1. intermetallic Ca₂RuPtSn₄ (space group Amm2): r2SCAN plasma frequency 3.66 eV, rms Fermi velocity 5.62 ×10⁵ m/s, resistivity times mean free path 22.4 ×10⁻¹⁶ Ω m², lowest plasma frequency 3.16 eV, highest plasma frequency 4.42 eV, resistivity times mean free path along best axis 15.3 ×10⁻¹⁶ Ω m²
2. intermetallic Mg₆PtAu (space group R3̄m): r2SCAN electrons per atom (filled shells, Pt 5d) 9.5, band centre from the Fermi level (filled shells, Pt 5d) -3.35 eV, electrons per atom (filled shells, Au 5d) 9.8, band centre from the Fermi level (filled shells, Au 5d) -5.21 eV
3. C₂H₈Br₃CuNO (space group P1̄): r2SCAN+rVV10 isochoric specific heat at 298 K 0.524 J/(g K)
4. FeNi (space group C2/m): r2SCAN net magnetic moment 1.8 μB/atom; vs experiment: Fe0.5Ni0.5 (alloy, Fm-3m): saturation moment per atom = 1.69 μB (experimental value quoted from Swartzendruber et al.)
5. Ba4VN4 (space group P-1): r2SCAN hole mass (at 16° from b) 0.44 m_e, hole mass (at 15° from [1−11]) 2.5 m_e, hole mass (at 22° from the normal to the bc plane) 4.2 m_e
6. CaHgF₄ (calcium mercury fluoride) (space group P4/mmm): r2SCAN onset of strong absorption (10 per μm) 4.541 eV, reflectance at 589 nm 6.087 %, refractive index at 589 nm 1.655, extinction coefficient at 589 nm 0.000, refractive index at 193 nm 1.657
7. Ti₆AuAs₂ (titanium gold arsenide) (space group P6̄2m): r2SCAN bulk modulus 145 GPa
8. C₈H₆FNO (space group P2₁): r2SCAN+rVV10 elastic constant (C11) 16.4 GPa, elastic constant (C12) 10.1 GPa, elastic constant (C13) 13.1 GPa, elastic constant (C22) 19.8 GPa, elastic constant (C23) 13.2 GPa, elastic constant (C33) 26.3 GPa
9. CrAs₂Se₆ (space group R3), biaxial ε_∥ = +1.6%, (0001) plane: LDA (remark: doubtful: the run may have ended in a false, metastable or unconverged electronic or spin state) net magnetic moment 0.0 μB/atom
10. Tb₂Co₇B₃ (terbium cobalt boride) (space group P6/mmm): r2SCAN density 9.17 g/cm³
11. FeAsO2Cl (space group P21/m): HSE06 calculated band gap 3.5 eV
12. La₆Bi₃TeSe₂ (space group C2/m): r2SCAN+rVV10 band centre from the Fermi level (filled shells, Se 4p) -4.32 eV
13. HgAsP (space group P41212): r2SCAN+rVV10 net magnetic moment 0.0 μB/atom
14. Ba₃Bi₂N₇ (barium bismuth nitride) (space group I4/mmm): LDA (remark: doubtful: it includes the strain energy of another functional's geometry) formation energy 0.2 eV/atom
15. intermetallic CaY₂Au₃In₃ (space group Amm2): r2SCAN nearest neighbours (Au–In) 2.82 Å, nearest neighbours (Y–Au) 3.06 Å, nearest neighbours (Ca–Au) 3.12 Å
16. CuScOSe (space group P4/nmm), holes: r2SCAN+SOC highest power factor over relaxation time (300 K) 23 ×10¹⁰ W/(m K² s), highest power factor over relaxation time (600 K) 49 ×10¹⁰ W/(m K² s), highest power factor over relaxation time (900 K) 67 ×10¹⁰ W/(m K² s)